Simulation summary

According to r2SCAN, MgO in Cmc21 has a mean linear thermal expansion coefficient at 300 K of 4.314 10⁻⁶/K, a mean Grüneisen parameter at 300 K of 0.605, a heat capacity at constant pressure at 300 K of 35.86 J/(mol K) and an entropy at 298.15 K of 28.70 J/(mol K). Experiment gives MgO (Fm-3m) a linear thermal expansion coefficient of 13.5 10⁻⁶/K (mean value), a Grüneisen parameter of 1.53 and a standard entropy of 27 J/(mol K) (298.15 K, evaluated compilation). Experiment gives MgO (periclase, Fm-3m) a heat capacity of 8.94 cal/(mol K) (298 K). At the PET-OMAD-S (machine-learned potential) level, ordered Ba0.5Sr0.5Si2 in C2221 shows a mean linear thermal expansion coefficient at 300 K of 10.10 10⁻⁶/K, a mean Grüneisen parameter at 300 K of 1.062, a heat capacity at constant pressure at 300 K of 68.73 J/(mol K) and an entropy at 298.15 K of 93.03 J/(mol K).